{"compound": "θ-Al2O3", "space_group": "C2/m, #12", "system": "substitutional beryllium impurity at the aluminum site (BeAl), Wyckoff position 4i (0.09, 0, 0.3)", "method": "r2SCAN with HSE06 band edges", "remark": "further charges may be stable", "no. of unpaired electrons for defect charge 0": 1, "no. of unpaired electrons for defect charge -1": 0.00}
{"compound": "BaGeIrO6", "space_group": "P312, #149", "system": "temp. 600 K", "method": "DFT-r2SCAN", "phonon thermal conductivity along the a axis [W m-1 K-1]": 3.3, "phonon thermal conductivity along b [W m-1 K-1]": 3.3, "κ_ph ∥ c [W m-1 K-1]": 1.7}
{"compound": "Ca3C3S", "space_group": "P1, #1", "method": "DFT-r2SCAN", "convex hull distance ΔE_hull [meV per atom]": 94, "cohesive energy (E_coh) [eV per atom]": 5.39, "ρ [g/cm^3]": 2.55}
{"compound": "Cd3TeS2", "space_group": "Cc, #9", "method": "DFT-r2SCAN", "κ_L along the highest-κ direction at 300 K (r2SCAN, BTE) [W m-1 K-1]": 4.55}
{"compound": "film of a-Hf2P2O9 on GaN", "method": "DFT-r2SCAN", "remark": "a learned potential made the glass", "insulator mass density ρ [g/cm^3]": 4.50, "ion-clamped dielectric constant of the insulator": 2.61}
{"compound": "CaAu2Si2", "space_group": "I4/mmm, #139", "method": "OFR2", "formation energy from the elements [eV per atom]": -0.49}
{"compound": "Ba2InTaO6", "space_group": "Fm-3m", "system": "holes", "method": "HSE06 + SOC", "S (900 K, doping 1e+18 cm⁻³) [μV K⁻¹]": 874, "S (900 K, doping 1e+19 cm⁻³) [μV K⁻¹]": 676, "S (900 K, doping 1e+20 cm⁻³) [μV K⁻¹]": 478, "S (900 K, doping 1e+21 cm⁻³) [μV K⁻¹]": 280}
{"compound": "Cd2HgZnS4", "space_group": "Pm", "system": "+1.5% biaxial strain in the (001) plane", "method": "HSE06@PBE", "calculated band gap [eV]": 1.66}
{"compound": "PbSe (11-20) surface", "space_group": "P6_3/mmc, #194", "system": "4.2 Å slab", "experiment": "PbSe (Fm-3m): surface electron affinity 4.2 eV", "method": "DFT-r2SCAN", "surface electron affinity χ [eV]": 3.48}
{"compound": "SrSc2Si3O10", "space_group": "P2_1/m, #11", "method": "DFT-r2SCAN", "m*_h,a [m_e]": 4.0, "hole eff. mass (b direction) [m_e]": 7.1, "effective hole mass along the ab-plane normal [m_e]": 14}
{"compound": "a-Zr–Al–O–N (27.1 at.% Zr, 13.3 at.% Al, 30.4 at.% O and 29.2 at.% N)", "method": "r2SCAN+rVV10", "remark": "a learned potential made the glass; this method failed its lab check; its conductivities tend to be low", "vibrational thermal conductivity at 100 K in the Allen–Feldman model [W m-1 K-1]": 0.456, "vibrational thermal conductivity at 150 K in the Allen–Feldman model [W m-1 K-1]": 0.654, "vibrational thermal conductivity at 200 K in the Allen–Feldman model [W m-1 K-1]": 0.800, "vibrational thermal conductivity at 250 K in the Allen–Feldman model [W m-1 K-1]": 0.907, "vibrational thermal conductivity at 400 K in the Allen–Feldman model [W m-1 K-1]": 1.08, "vibrational thermal conductivity at 500 K in the Allen–Feldman model [W m-1 K-1]": 1.14}
{"compound": "MgAgCd2", "space_group": "Pmmn, #59", "method": "DFT-r2SCAN", "Im ε_inter at ħω = 0.5 eV": 57, "Im ε_inter at ħω = 0.75 eV": 20, "Im ε_inter at ħω = 1 eV": 14, "Im ε_inter at ħω = 1.25 eV": 15, "Im ε_inter at ħω = 1.5 eV": 28, "Im ε_inter at ħω = 2 eV": 32}
{"compound": "ScInSe2", "space_group": "P63/mmc", "system": "-2% biaxial strain in the (0001) plane", "method": "GW (G0W0@HSE06)", "calculated band gap [eV]": 0.51}
{"compound": "SrGaC", "space_group": "C2/m, #12", "method": "DFT-r2SCAN", "remark": "metallic, and in good metals electrons carry most of the heat", "Pugh's ratio B/G": 1.61, "speed of sound (longitudinal) [km s⁻¹]": 4.55, "transverse sound velocity [km s⁻¹]": 2.65, "mean sound speed [km s⁻¹]": 2.94, "Θ_D [K]": 311, "minimum lattice thermal conductivity [W m-1 K-1]": 0.69}
{"compound": "SrLa2Al2Ge4", "space_group": "P-1, #2", "system": "P-1 atomic arrangement", "method": "DFT-HSE06", "remark": "doubtful: it includes the strain energy of another functional's geometry", "total energy with respect to the Cm-ordered phase [meV per atom]": -6.082}
{"compound": "CdTiO3", "space_group": "Pna21", "experiment": "CdTiO3 (R-3): formation enthalpy -1231 kJ/mol, or -2.551 eV/atom (298 K, Barin's thermochemical tables)", "method": "r2SCAN+rVV10", "formation energy from the elements [eV per atom]": -2.58}
{"compound": "Cs2CoS2", "space_group": "Ibam, #72", "method": "r2SCAN+rVV10", "net spin moment [μ_B/atom]": 0.00}
{"compound": "Ti2GaN", "space_group": "R-3m, #166", "system": "+0.75% shear deformation between [1-100] and [0001]", "method": "DFT-HSE06", "density of states within about 0.2 eV of the Fermi energy [states/eV per atom]": 0.290, "mean Fermi speed [10⁵ m/s]": 4.333, "strain-induced change in total energy [meV per atom]": 0.229, "τ_shear [GPa]": 0.760}
{"compound": "Pt2Si on 4H-SiC(000-1)", "method": "DFT-r2SCAN", "interfacial energy [J/m2]": 1.45}
{"compound": "CuZn4(TeO3)4Cl2", "space_group": "P-1, #2", "method": "DFT-r2SCAN", "Cu-site μ_spin magnitude (incl. SOC) [Bohr magnetons]": 0.66}
{"compound": "YIrGa4", "space_group": "Pmma, #51", "method": "DFT-r2SCAN", "N(E_F) [per eV per atom]": 0.28}
{"compound": "Co(SO4)2", "space_group": "P1", "method": "r2SCAN+U", "Bader partial charge averaged over Co sites [e]": 1.87, "Bader partial charge averaged over S sites [e]": 4.10, "Bader partial charge averaged over O sites [e]": -1.26}
{"compound": "Ti4IrZn3", "space_group": "P4/mmm, #123", "method": "DFT-r2SCAN", "formation energy from the elements [eV per atom]": -0.41}
{"compound": "Ni6PtO8 (210) surface", "space_group": "Fm-3m, #225", "method": "r2SCAN+U", "remark": "may be polar", "surface formation energy [J/m2]": 1.83}
{"compound": "SrPtGa3", "space_group": "I4mm, #107", "method": "AM05", "formation energy from the elements [eV per atom]": -0.66}
{"compound": "Ba2Bi2O5(100)/GeSe(100) junction", "method": "r2SCAN+rVV10 with HSE06 band edges", "barrier height for holes going from Ba2Bi2O5 to GeSe [eV]": -2.23, "barrier height for electrons going from GeSe to Ba2Bi2O5 [eV]": -0.831}
{"compound": "CsVOCl4", "space_group": "C2, #5", "method": "r2SCAN+rVV10", "formation energy from the elements [eV per atom]": -1.93}
{"compound": "AlSiCN", "space_group": "P3m1", "method": "DFT-r2SCAN", "optical dielectric constant": 5.36, "ionic permittivity": 4.05, "refraction index": 2.31, "birefringence Δn": 0.005, "reflectance R (hν < E_g)": 0.157, "electronic dipole polarizability [Å³ per formula unit]": 5.87}
{"compound": "La2MgRu2", "space_group": "C2/c, #15", "method": "DFT-r2SCAN", "Im ε_inter at ħω = 0.5 eV": 63, "Im ε_inter at ħω = 0.75 eV": 34, "Im ε_inter at ħω = 1 eV": 26, "Im ε_inter at ħω = 1.25 eV": 27, "Im ε_inter at ħω = 1.5 eV": 30, "Im ε_inter at ħω = 2 eV": 23}
{"compound": "Sc4Ru2CuZn", "space_group": "R-3m, #166", "method": "DFT-r2SCAN", "atomic volume [A^3/atom]": 16.9}
{"compound": "Na2LiRhH6", "space_group": "P-3m1", "system": "+0.8% biaxial strain in the (0001) plane", "method": "DFT-r2SCAN", "remark": "without LO-TO splitting", "highest-frequency Γ mode without LO–TO splitting [cm^-1]": 1916}
{"compound": "Co2Al2SiGe", "space_group": "Imma, #74", "method": "DFT-r2SCAN", "remark": "doubtful: the cells may be in different spin or electronic states, so their differences needn't come from the stated change", "formation energy referenced to the P4/nmm phases of CoAlGe and CoAlSi [meV per atom]": -6.455}